Computed values

[PBEsol+DMFT] MgRh2Ga [Fm-3m, #225]: Sommerfeld coefficient = 3.012 mJ/(mol K²)
[PBEsol+DMFT] MgRh2Si [P4/mmm, #123]: Sommerfeld coefficient = 3.932 mJ/(mol K²)
[PBEsol+DMFT] Rh3Zn2Sb [P-3m1, #164], +1% uniaxial strain along [11-20]: Sommerfeld coefficient = 8.070 mJ/(mol K²)
[PBEsol+DMFT] V2Pt3S4Se6 [P3m1, #156]: Sommerfeld coefficient = 113.31 mJ/(mol K²)
[PBEsol+DMFT] Ir2CoZn [R3m, #160], (11-20) surface plane, 6.7 Å film: Sommerfeld coefficient = 46.64 mJ/(mol K²)
[PBEsol+DMFT] LuNb2Al4 [I4/mmm], +1% biaxial strain in the (001) plane: Sommerfeld coefficient = 7.945 mJ/(mol K²)
[PBEsol+DMFT] V3S2Se4 [P3m1, #156], on the lattice of Mo3S2Se4: Sommerfeld coefficient = 42.030 mJ/(mol K²)
[PBEsol+DMFT] FeCuAl [P4/nmm]: Sommerfeld coefficient = 30.15 mJ/(mol K²)
[PBEsol+DMFT] ordered Hf0.5Ti0.5Ge [P2/m, #10]: Sommerfeld coefficient = 2.536 mJ/(mol K²)
[PBEsol+DMFT] BaRh2P2 [I4/mmm, #139]: Sommerfeld coefficient = 9.245 mJ/(mol K²) [observed: Sommerfeld coefficient 9.2 mJ/(mol K²) (from 0.5 to 1.0 K, by heat capacity, on single crystals)]
[PBEsol+DMFT] CsCl-type VFe: Sommerfeld coefficient = 25.08 mJ/(mol K²)
[PBEsol+DMFT] CoNi5 [P-62m, #189], +2% biaxial strain in the (0001) plane, other dimensions held: Sommerfeld coefficient = 163.86 mJ/(mol K²)
[PBEsol+DMFT] Ti4CoHg [P4/mmm, #123]: Sommerfeld coefficient = 13.206 mJ/(mol K²)
[PBEsol+DMFT] WRu4NiAl2 [R-3m], +1.2% biaxial strain in the (10-10) plane: Sommerfeld coefficient = 16.632 mJ/(mol K²)
[PBEsol+DMFT] Ti6N [P-31m, #162]: Sommerfeld coefficient = 19.341 mJ/(mol K²)
[PBEsol+DMFT] MAX-phase V2CGe: Sommerfeld coefficient = 8.116 mJ/(mol K²) [observed: Sommerfeld coefficient 19 mJ/(mol K²) (MAX phase, low-temperature heat capacity)]
[PBEsol+DMFT] Nb2C [P-3m1]: Sommerfeld coefficient = 2.898 mJ/(mol K²) [observed: NbC0.5 (alloy, orthorhombic): Sommerfeld coefficient 0.839 mJ/(mol K²)]
[PBEsol+DMFT] NbCr3C2N2 [C2/m]: Sommerfeld coefficient = 6.584 mJ/(mol K²)
[PBEsol+DMFT] V2Si [I4/mcm], on the lattice of Ta2Si: Sommerfeld coefficient = 12.438 mJ/(mol K²)
[PBEsol+DMFT] AgNiI4 [C2, #5]: Sommerfeld coefficient = 25.284 mJ/(mol K²)
[PBEsol+DMFT] gamma-CuTi-type TiAg, +3.6% shear strain between [100] and [001]: Sommerfeld coefficient = 2.100 mJ/(mol K²)
[PBEsol+DMFT] Y2VIr3 [R-3m, #166]: Sommerfeld coefficient = 10.140 mJ/(mol K²)
[PBEsol+DMFT] Rh5Fe [P4/mmm, #123], at 15 GPa (remark: not the ground state): Sommerfeld coefficient = 34.278 mJ/(mol K²)
[PBEsol+DMFT] NbAu2 [Cmmm, #65]: Sommerfeld coefficient = 2.382 mJ/(mol K²)
[PBEsol+DMFT] CoIn [P6/mmm]: Sommerfeld coefficient = 33.74 mJ/(mol K²)
[PBEsol+DMFT] Fe6GaSi [P-6m2, #187]: Sommerfeld coefficient = 170.80 mJ/(mol K²)
[PBEsol+DMFT] Sc3Ni2Zn [P4/mmm, #123]: Sommerfeld coefficient = 10.146 mJ/(mol K²)
[PBEsol+DMFT] Hf2MoIn [Cmmm, #65]: Sommerfeld coefficient = 5.588 mJ/(mol K²)
[PBEsol+DMFT] Ti3WRu3Co [P4mm, #99]: Sommerfeld coefficient = 34.104 mJ/(mol K²)
[PBEsol+DMFT] Mn3Rh [P-4m2, #115], +1.8% shear strain between [001] and [110]: Sommerfeld coefficient = 54.36 mJ/(mol K²)
[PBEsol+DMFT] IrPd2AgO6 [R3]: Sommerfeld coefficient = 16.85 mJ/(mol K²)
[PBEsol+DMFT] VSiC2 [R3m, #160]: Sommerfeld coefficient = 6.288 mJ/(mol K²)